Simulation summary

Task: estimate the PET-OMat-S (machine-learned potential) result for δ-Pd2Al3 (P-3m1) (+1% biaxial strain in the (11-20) plane).
Answer: volume 16 Å³/atom

Task: estimate the r2SCAN+U result for monoclinic Y2CuB4O10 (P2_1/c).
Answer: mean Bader charge (Y) 2.29 e, mean Bader charge (Cu) 1.23 e, mean Bader charge (B) 2.43 e and mean Bader charge (O) -1.55 e

Q: What does r²SCAN give for trigonal Ca2Cu7In12 (P-3)?
A: The field gradient Vzz (Ca) is -1.25 ×10²¹ V/m², the field gradient's asymmetry (Ca) is 0.00, the quadrupole coupling size (Ca) is 1.23 MHz and the highest NQR line (Ca) is 0.264 MHz.

Q: What does GGA-PBEsol give for In5CPN3 (Cm)?
A: The calculated band gap is 0.0 eV.

Q: What does r²SCAN give for monoclinic BiO2 (C2/c) (ε = +3% along [001], all other strain components zero)?
A: The lowest optical phonon at the zone centre (negative if imaginary) is 50.95 cm⁻¹, the mean electronic relative permittivity is 6.378 and the long-wavelength refractive index (mean over directions) is 2.526.

Q: What does r²SCAN give for orthorhombic YCo2Al3 (Imma)?
A: The calculated band gap is 0.0 eV.

Q: What does DD-PBE0 give for rhombohedral MgGa2TiO6 (R3)?
A: The calculated band gap is 5.7 eV.

Q: What does r2SCAN+U give for monoclinic TlFeO2 (P2_1)?
A: The gain of the lowest order found, collinear or not, over the try's own is 17.6 meV per magnetic atom, the gain of a non-collinear order with the crystal held is 14.0 meV per magnetic atom, the angle between the nearest spins that lie on no one line is 134 °, the gain of a non-collinear order over the lowest collinear one is 17.6 meV per magnetic atom, the gain of a non-coplanar order over the lowest flat or collinear one is 0.0 meV per magnetic atom and the lead of the lowest order, collinear or not, over parallel spins is 291 meV per magnetic atom.

Q: What does r2SCAN + SOC give for holes in the valence band of trigonal Ca3TeSe2 (P-3m1)?
A: The highest power factor over relaxation time (300 K) is 3.3 ×10¹⁰ W/(m K² s), the highest power factor over relaxation time (600 K) is 7.9 ×10¹⁰ W/(m K² s) and the highest power factor over relaxation time (900 K) is 13 ×10¹⁰ W/(m K² s).

Task: estimate the r²SCAN result for the (310) face of tetragonal Ti4ZnBi2 (I4/mcm).
Answer: surface energy 1.2 J/m2

Q: What does r2SCAN + SOC give for holes in BaMg(SeO4)2 (R-3) (remark: The holes are so heavy that they may hop rather than move in bands, which the calculation assumes)?
A: The Seebeck coefficient at 300 K (doping 1e+18 per cm³) is 752 μV/K, the Seebeck coefficient at 300 K (doping 1e+19 per cm³) is 554 μV/K, the Seebeck coefficient at 300 K (doping 1e+20 per cm³) is 358 μV/K and the Seebeck coefficient at 300 K (doping 1e+21 per cm³) is 177 μV/K.

Q: What does r²SCAN give for orthorhombic NiRhZn6 (Fmmm)?
A: The unscreened plasma energy of free electrons is 6.31 eV, the least unscreened plasma energy over polarisations is 5.58 eV, the lowest plasmon is 14.40 eV, the plasmonic quality −ε1/ε2 at 633 nm is 0.64, the sunlight absorbed by an opaque piece is 30 % and the daylight through a 10 nm film is 30 %.

Q: What does HSE06 give for triclinic Rb2Ga2O(PO4)2 (P-1)?
A: The calculated least direct gap is 6.12 eV and the calculated band gap with spin-orbit coupling is 5.96 eV.

Q: What does r²SCAN give for tetragonal Bi2Cu2ZrO4Se2 (I4/mmm)?
A: The gap slope with pressure is 22.9 meV/GPa, the calculated gap slope with log volume is -2.56 eV, the calculated least direct gap slope with log volume is -5.90 eV and the hydrostatic bulk modulus is 112 GPa.

In experiments on unstrained CaSi2 (layered Zintl phase, R-3m), the highest zone-centre phonon is 415 cm⁻¹ (powder, Raman spectroscopy).
Task: estimate the HSE06 result for hexagonal CaSi2 (P6/mmm) (cell parameters taken from BaSi2) (remark: without LO-TO splitting).
Answer: top optical phonon 442 cm-1

Q: What does r2SCAN+rVV10 give for P6422 TaSi2(0001) on P-3m1 CaCd2Sb2(0001)?
A: The shortest distance across is 2.58 Å and the interface dipole is 0.19 eV.

Q: What does r2SCAN+rVV10 give for trigonal KHgUCl6 (P-31c)?
A: The largest spin moment within a sphere is 1.15 μB.

Q: What does PET-OMAD-S (machine-learned potential) give for tetragonal AgCuAl2S4 (I-4)?
A: The lowest optical phonon at the zone centre (negative if imaginary) is 49.17 cm⁻¹, the mean lattice thermal conductivity at 300 K is 1.930 W/(m K), the lattice thermal conductivity across the c axis at 300 K is 1.989 W/(m K), the lattice thermal conductivity along the c axis at 300 K is 1.811 W/(m K) and the mean lattice thermal conductivity at 300 K with a single isotope of each element is 1.937 W/(m K).

Q: What does GGA-PBEsol give for monoclinic Rb2PbCd2Te4 (C2/m) (cell parameters taken from Rb2PbCd2Se4)?
A: The lowest optical phonon at the zone centre (negative if imaginary) is 40.84 cm⁻¹.

Task: estimate the r²SCAN result for monoclinic FeNi3 (C2/m).
Answer: mean Bader charge (Fe) 0.40 e and mean Bader charge (Ni) -0.13 e

Q: What does r²SCAN give for Rb2Sc(IO3)6 (R-3)?
A: The states at Fermi level with spin-orbit coupling is 0.35 per eV per atom.

Q: What does r²SCAN give for trigonal CaZnSnF6 (P312)?
A: The largest electrons' part of the Pockels coefficient is 0.17 pm/V.

Task: estimate the r2SCAN+rVV10 shifted to the HSE06 gap result for triclinic C17H15ClCuN2O2 (P-1).
Answer: refractive index at long wavelengths 1.85, electronic permittivity 3.42, refractive index at 589 nm 1.92, birefringence at long wavelengths 0.482, birefringence at 589 nm 0.555 and Abbe number 16

Task: estimate the r²SCAN result for orthorhombic Gd2Pt (Pnma).
Answer: bulk modulus 70 GPa